At the DFT (LDA) level, YNi<sub>2</sub>Si<sub>2</sub> [I4/mmm, tetragonal] shows an atomic volume of 14.2 A^3/atom. In experiments on it, the volume is 14.97 Å³/atom (diffraction).
According to r2SCAN+U+rVV10, orthorhombic CaVO<sub>3</sub> has a computed minimum vertical gap between the valence and conduction bands of 0.48 eV.
According to PBE0@PBE, a thin film exposing the (110) face of indium phosphide (about 8 Å thick, with Sb for the outermost P) has an EA of 3.17 eV.
According to r2SCAN+D4, C5H7S2Cl [P21/m] (remark: without LO-TO splitting) has a highest Γ-point phonon frequency of 3178 cm^-1.
At the DFT-PBEsol level, MgO [Fm-3m] (+2.4% biaxial strain in the (001) plane, other dimensions held) shows a computed smallest direct gap of 4.171 eV. When unstrained MgO (rock-salt, Fm-3m) is measured, the band gap is 7.8 eV (approximate).
At the r2SCAN+rVV10 level, CdZnCl4 [C2/m] shows a net magnetization of 0.00 μB per atom.
According to time-dependent r2SCAN, Nb<sub>3</sub>Ru<sub>5</sub>B<sub>2</sub> [P4/mbm, tetragonal] has a main EELS peak energy (TDDFT) of 25.5 eV.
According to DFT-r2SCAN, Rb3TbF6 [R3, No. 146] (remark: 4f moments left out) has a net magnetization of 0.00 μB per atom.
According to DFT-r2SCAN, MoSi [Pm-3m] has an atomic volume of 13.9 A^3/atom.
At the DFT-PBEsol level, zinc oxide shows a second-order elastic constant C<sub>33</sub> of 216.4 GPa, a second-order elastic constant C<sub>44</sub> of 35.29 GPa, a VRH Poisson's ratio of 0.377, a longitudinal acoustic velocity (polycrystalline average) of 5.903 km s⁻¹, a transverse wave speed c<sub>T</sub> in a polycrystalline solid of 2.624 km s⁻¹ and a Debye temperature derived from elastic moduli of 387.3 K. In experiments on ZnO (P63mc), the C33 is 210.9 GPa (single crystal), the C44 is 44 GPa (hexagonal), the Poisson's ratio is 0.35 (wurtzite, single crystal, average computed from measured stiffnesses), the longitudinal speed of sound is 6.4 km/s (300 K), the transverse speed of sound is 3 km/s and the Debye temperature is 416 K.
According to SevenNet-l3i5 (machine-learned potential), TiTaRu<sub>2</sub> [P4/mmm, tetragonal] (remark: without LO-TO splitting) has a highest Γ-point phonon frequency of 208 cm^-1.
According to PET-OMat-S (machine-learned potential), the Si<sub>As</sub> defect (site 2 of 3) in Ga<sub>5</sub>P<sub>2</sub>As<sub>3</sub> [Cm, monoclinic] (1 in 9) has a substitution energy of 1.18 eV.